Computed values

We ran r²SCAN on BaPd2GaSn (space group P4/nmm) and found that its energy above the hull (EAH) is 58 meV/atom, its cohesive energy (E_coh) is 3.97 eV per atom, its electronic DOS g(E_F) is 0.61 per eV per atom, its band-structure Sommerfeld coefficient γ_band is 7.25 mJ/(mol K²), its ρ_calc is 7.76 g cm⁻³ and its formation energy E_f calculated with spin–orbit coupling (SOC) is -0.704 eV per atom. When Li3Pd2Ga3 (space group R3m) is calculated with r²SCAN, the energy above the hull (EAH) is 7 meV/atom, the cohesive energy (E_coh) is 3.25 eV per atom, the electronic DOS g(E_F) is 0.30 per eV per atom, the band-structure Sommerfeld coefficient γ_band is 5.60 mJ/(mol K²) and the ρ_calc is 6.55 g cm⁻³. When Ba4Pd2Ag5 (space group P2/m) is calculated with r²SCAN, the energy above the hull (EAH) is 75 meV/atom, the cohesive energy (E_coh) is 3.11 eV per atom, the electronic DOS g(E_F) is 0.37 per eV per atom, the band-structure Sommerfeld coefficient γ_band is 9.6 mJ/(mol K²) and the ρ_calc is 6.63 g cm⁻³. We ran r²SCAN on LaRu₂P (space group Cmcm) and found that its energy above the hull (EAH) is 85 meV/atom, its cohesive energy (E_coh) is 5.80 eV per atom, its electronic DOS g(E_F) is 0.45 per eV per atom, its band-structure Sommerfeld coefficient γ_band is 4.24 mJ/(mol K²) and its ρ_calc is 8.47 g cm⁻³. We ran r²SCAN on Fe₅Co (space group P3̄m1) and found that its energy above the hull (EAH) is 12 meV/atom, its cohesive energy (E_coh) is 4.75 eV per atom, its electronic DOS g(E_F) is 0.64 per eV per atom, its band-structure Sommerfeld coefficient γ_band is 9.06 mJ/(mol K²) and its ρ_calc is 8.11 g cm⁻³. When CuNiMn₄Se₈ (space group F4̄3m) is calculated with r²SCAN, the energy above the hull (EAH) is 10 meV/atom, the cohesive energy (E_coh) is 3.63 eV per atom, the electronic DOS g(E_F) is 0.48 per eV per atom, the band-structure Sommerfeld coefficient γ_band is 15.8 mJ/(mol K²) and the ρ_calc is 5.71 g cm⁻³. We ran r²SCAN on LaCrOSe2 (space group C2/m) and found that its energy above the hull (EAH) is 8 meV/atom, its cohesive energy (E_coh) is 5.22 eV per atom, its electronic DOS g(E_F) is 0.07 per eV per atom, its band-structure Sommerfeld coefficient γ_band is 0.85 mJ/(mol K²) and its ρ_calc is 6.32 g cm⁻³. When VWMo (space group I4mm) is calculated with r²SCAN, the energy above the hull (EAH) is 0.0 meV/atom, the cohesive energy (E_coh) is 6.21 eV per atom, the electronic DOS g(E_F) is 0.38 per eV per atom, the band-structure Sommerfeld coefficient γ_band is 2.70 mJ/(mol K²), the ρ_calc is 12.33 g cm⁻³ and the formation energy E_f calculated with spin–orbit coupling (SOC) is -0.108 eV per atom. When Ta₅Pt₃ (space group Cmmm) is calculated with r²SCAN, the energy above the hull (EAH) is 80 meV/atom, the cohesive energy (E_coh) is 7.60 eV per atom, the electronic DOS g(E_F) is 0.73 per eV per atom, the band-structure Sommerfeld coefficient γ_band is 13.76 mJ/(mol K²), the ρ_calc is 18.47 g cm⁻³ and the formation energy E_f calculated with spin–orbit coupling (SOC) is -0.499 eV per atom. We ran r²SCAN on HfPd₃ (space group Pm3̄m) and found that its energy above the hull (EAH) is 16 meV/atom, its cohesive energy (E_coh) is 5.53 eV per atom, its electronic DOS g(E_F) is 0.13 per eV per atom, its band-structure Sommerfeld coefficient γ_band is 1.20 mJ/(mol K²), its ρ_calc is 13.1 g cm⁻³ and its formation energy E_f calculated with spin–orbit coupling (SOC) is -0.866 eV per atom. Measurements on HfPd3 (P63/mmc) find a formation enthalpy of -354 kJ/mol, or -0.917 eV per atom. We ran r²SCAN+rVV10 on La2CoNi (space group R3m) and found that its energy above the hull (EAH) is 88 meV/atom, its cohesive energy (E_coh) is 4.65 eV per atom, its electronic DOS g(E_F) is 0.91 per eV per atom, its band-structure Sommerfeld coefficient γ_band is 8.60 mJ/(mol K²) and its ρ_calc is 6.43 g cm⁻³. When Dy2ReC2 (space group Pnma) is calculated with r²SCAN (remark: 4f levels left out), the energy above the hull (EAH) is 0.0 meV/atom, the electronic DOS g(E_F) is 0.37 per eV per atom, the band-structure Sommerfeld coefficient γ_band is 4.35 mJ/(mol K²), the ρ_calc is 10.8 g cm⁻³ and the formation energy E_f calculated with spin–orbit coupling (SOC) is -0.560 eV per atom.